DFT results

formula	symmetry	case	functional	remark	result	measured
C8H14O4	P1	-0.5% biaxial strain in the (010) plane	MACE-MPA-0+D3(BJ) (machine-learned potential)	doubtful: it relaxed to a cell whose proportions differ from the given one's by over 8%	volume 9.0 Å³ per atom	unstrained C8H14O4 (P1): volume 8.53 Å³/atom (296 K, diffraction)
orthorhombic ZrSi₂C₃	No. 44	-	DFT (PBEsol)	-	lowest optical phonon at the zone centre (negative if imaginary) 167.0 cm⁻¹	-
MgCd3ZnTe5	R3m	-	DFT (PBEsol)	-	formation energy -0.46 eV per atom	-
Sc3NiAl2C	Fd-3m	-	DFT (r2SCAN)	-	magnetic moment 0.03 μB per atom	-
Mg3HfCo8	P3m1	-	vdW-DF	-	magnetic moment 0.69 μB per atom	-
Co2Ni3Cu2	I4mm	neutral Ni-on-Cu antisite (next to 8 Cu and 4 Ni), 35-atom cell, from the pure elements	DFT (PBEsol)	-	formation energy 0.06 eV	-
MoO3	P63	-	hybrid DFT (HSE06)	without LO-TO splitting	highest zone-center phonon 1027 cm⁻¹	MoO3 (α, orthorhombic, Pnma): highest zone-centre phonon 995 cm⁻¹ (powder, Raman-active modes only, Raman scattering)
a-HfO₂–crystalline CrTi interface, interfacial oxygen 4.5 nm⁻²	-	-	DFT (r2SCAN)	a learned potential made the glass	work function of the parted electrode 4.097 eV; unrelaxed work of separation 3.379 J/m²	-